Computed values

Q: What does DFT-r2SCAN give for LuUB8 [Cmmm]?
A: The formation enthalpy is -0.57 eV per atom.

Q: What does rev-vdW-DF2 give for PbGeS2 [P2_1/m]?
A: The formation enthalpy is -0.42 eV per atom.

Q: What does DFT-r2SCAN give for EuAuGe [R32]?
A: The modulus of elasticity in shear is 38 GPa and the Young's modulus E is 96 GPa.

Task: estimate the r2SCAN+rVV10 result for bismuth trichloride [Pnma].
Answer: formation enthalpy -1.22 eV per atom
When BiCl3 (phase not stated) is measured, the formation enthalpy is -379.1 kJ/mol (298 K).

Q: What does DFT-PBE give for hcp titanium?
A: The minimum optical phonon frequency ω_min at the Γ point (imaginary modes negative) is 129.8 1/cm.

Task: estimate the DFT-r2SCAN result for Pb2MgTeO6 [R-3].
Answer: density 8.64 g cm⁻³, energy relative to competing phases 0 meV/atom and E_coh per atom 4.28 eV per atom

Task: estimate the DFT-r2SCAN result for Li3La3W2O12 [P1].
Answer: volume per atom 12.3 Å³/atom

Task: estimate the DFT-r2SCAN result for ReSiO4 [I4_1md].
Answer: density 8.05 g cm⁻³ and E_coh per atom 6.00 eV per atom

Q: What does r2SCAN+rVV10 give for VSe2I2 [C2/m]?
A: The density is 5.23 g cm⁻³, the energy relative to competing phases is 43 meV/atom and the E_coh per atom is 3.15 eV per atom.

Task: estimate the r2SCAN+rVV10 result for NaZr2Te6 [Pmm2].
Answer: density 5.90 g cm⁻³, energy relative to competing phases 31 meV/atom, E_coh per atom 4.02 eV per atom and N(EF) 0.13 per eV per atom

Task: estimate the DFT-PBE result for Nb2SiAs [P6_3/mmc].
Answer: formation enthalpy -0.47 eV per atom

Q: What does DFT-r2SCAN give for NaAuTe2O8 [C2/m]?
A: The volume per atom is 14.1 Å³/atom.

Task: estimate the DFT-PBEsol result for Zr3NbN4 [Cmmm].
Answer: volume per atom 11.4 Å³/atom

Task: estimate the r2SCAN, harmonic result for fluorite-type copper dialuminide.
Answer: min. optical phonon freq. at Γ (DFT-r2SCAN, neg. if imag.) 269 1/cm, max. phonon frequency at q = 0 (r2SCAN, without NAC) 291 1/cm, r2SCAN minimum phonon frequency ω_min over cell-doubling modes (< 0 if imaginary) 113 1/cm, softest unstable phonon frequency calculated with the r2SCAN functional (negative, or 0 if there is none) 0 1/cm, highest r2SCAN phonon frequency 333 1/cm and first moment of the normalized r2SCAN phonon density of states 232 1/cm

Task: estimate the DFT-r2SCAN result for AgIrF7 [C2].
Answer: density 4.83 g cm⁻³, energy relative to competing phases 21 meV/atom and E_coh per atom 3.34 eV per atom

Q: What does DFT-PBE give for the (100) surface of Mo2CoS4 [C2/m] (16.6 Å thick film)?
A: The theoretical energy band gap is 0.00 eV.

Task: estimate the DFT-PBE result for ZrVW [Amm2].
Answer: density 10.23 g cm⁻³, energy relative to competing phases 14 meV/atom, E_coh per atom 6.73 eV per atom and N(EF) 1.27 per eV per atom

Task: estimate the DFT-PBE result for magnesium metaphosphate [I4_122].
Answer: density 1.16 g cm⁻³ and E_coh per atom 5.32 eV per atom
As measured, MgP2O6 (amorphous) has a density of 2.43 g/cm³ (melt-quenched glass).

Task: estimate the DFT-PBEsol result for rutile ZnF2 [P42/mnm].
Answer: polycrystalline shear modulus in the Voigt-Reuss-Hill approximation 35.26 GPa, E_Hill 95.74 GPa, elastic stiffness c11 126.0 GPa, elastic stiffness c12 99.07 GPa and elastic stiffness c13 94.51 GPa
When it is measured, the shear modulus is 39.37 GPa (rutile, 296 K, Hill average from single-crystal elastic constants, ultrasonic pulse), the C11 is 125.5 GPa, the C12 is 91.8 GPa and the C13 is 83 GPa.

Task: estimate the DFT-r2SCAN result for K2Te [Fm-3m].
Answer: volume per atom 45.7 Å³/atom
As measured, K2Te (Fm-3m) has a volume of 45.15 Å³/atom (diffraction).

Task: estimate the DFT-PBEsol result for CdHgS2 [Pmn2_1].
Answer: unit-cell parameter a 4.152 angstrom, lattice parameter b 7.169 angstrom, unit-cell parameter c 6.763 angstrom, density 6.221 g cm⁻³, mean nearest-neighbour distance 2.532 angstrom and Cd–neighbour distance averaged over the 4 closest atoms 2.529 angstrom

Q: What does DFT-PBEsol give for Pd2BeZn [P4/mmm]?
A: The density is 9.66 g cm⁻³ and the N(EF) is 0.21 per eV per atom.

Task: estimate the r2SCAN+rVV10 result for Li2CdS2 [P-3m1].
Answer: formation enthalpy -1.19 eV per atom

Q: What does DFT-PBEsol give for hexagonal osmium monoboride?
A: The density is 16.35 g cm⁻³ and the N(EF) is 0.27 per eV per atom.

Q: What does PBEsol+SOC give for copper?
A: The density of states within about 0.2 eV of the Fermi energy is 0.304 states/eV per atom and the Fermi-surface average of vF is 10.84 10⁵ m/s.

Q: What does DFT-HSE06 give for Li3N [P6/mmm]?
A: The theoretical min. direct gap is 2.22 eV.

Q: What does DFT-PBEsol give for CaAs [P-62m]?
A: The magnetic moment is 0.00 μ_B/atom.

Q: What does PET-OMAD-S (machine-learned potential) give for AuCu3-type YPd3?
A: The polycrystalline longitudinal sound velocity is 4.579 km s⁻¹, the polycrystalline shear wave velocity is 2.375 km s⁻¹ and the elastic-constant Debye temperature TD is 309.8 K.
Measurements on YPd3 (Pm-3m) find a Debye temperature of 312 K (polycrystal, calorimetric, low-temperature specific heat).

Q: What does DFT-r2SCAN give for Pb5Hg2Pd4Se5 [P4/mmm]?
A: The spin polarization P of the electric current (P < 0 for minority spin) is 0.0 %, the lowest Drude plasma frequency in any crystal direction is 1.85 eV, the max. eigenvalue of the ωp tensor is 2.40 eV, the ρλ is 45.4 10⁻¹⁶ Ω m², the minimum ρλ over the transport axes is 39.8 10⁻¹⁶ Ω m² and the resistivity × electron MFP, worst axis is 63.4 10⁻¹⁶ Ω m².

Task: estimate the DFT-r2SCAN result for Rb2AuRhCl6 [Fm-3m].
Answer: density 4.50 g cm⁻³ and E_coh per atom 3.10 eV per atom

Q: What does DFT-r2SCAN give for Ir3TeBr7 [P3m1]?
A: The density is 6.73 g cm⁻³, the energy relative to competing phases is 18 meV/atom and the E_coh per atom is 3.38 eV per atom.

Task: estimate the r2SCAN+rVV10 result for KHoS2 [P6_3/mmc].
Answer: energy relative to competing phases 5 meV/atom